| Formula | Symmetry | System | Functional | Result | measured |
|---|---|---|---|---|---|
| ZnAlF₅ | Immm | - | r²SCAN | heat of formation -3.28 eV per atom | - |
| Ta₃Ni₂Si₃ | Cmcm | nonmagnetic calculation | GGA-PBE | cell volume per atom 14.0 Å3/atom | - |
| PbMgSe₂ | Pmn2₁ | - | r²SCAN+rVV10 | low-frequency dielectric constant 40.1 | - |
| ScAlCO | R-3m | - | r²SCAN+rVV10 | mass density 3.59 g/cm³; E_compound − E_competing phases 15 meV per atom; cohesion energy 6.58 eV per atom | - |
| Li₂MgIn₃ | Pmma | - | r²SCAN | photon-energy span of the hyperbolic band 0.00 eV; chroma √(a*² + b*²) 1; lightness L* 91; red–green coordinate a* 1; b* color value (+ yellow, − blue) 0.00; plasma energy (minimum over polarisation directions) 4.52 eV | - |
| SiClF3 | R3m | - | HSE06 | calculated band gap 8.03 eV | - |
| CoCu | - | (11-20) film, about 7 Å thick | GGA-PBE | calculated band gap 0.00 eV | - |
| TiPt3 | Pmmn | neutral Ti vacancy, Ti-rich | r²SCAN | formation energy 4.72 eV | - |
| cubic BAs | F-43m | - | optB88-vdW | cell volume per atom 14.1 Å3/atom | volume = 13.63 Å³/atom (diffraction) |
| ThB6 | Pm-3m | - | r²SCAN | bulk modulus B 204 GPa | - |
| NaScCr₂O₈ | I-4m2 | - | r²SCAN | electron Fröhlich coupling constant α 2.85; Eb of the large electron polaron 171.4 meV; Fröhlich polaron coupling constant αh of valence-band holes 6.61; mean longitudinal optical phonon energy ħω_LO 58 meV; high-frequency relative permittivity used in polaron modelling 4.14; static dielectric constant used in the polaron calculation 14.5 | - |
| L12 Cu₃Au | - | - | r²SCAN | bulk modulus B 161 GPa | bulk modulus = 152 GPa |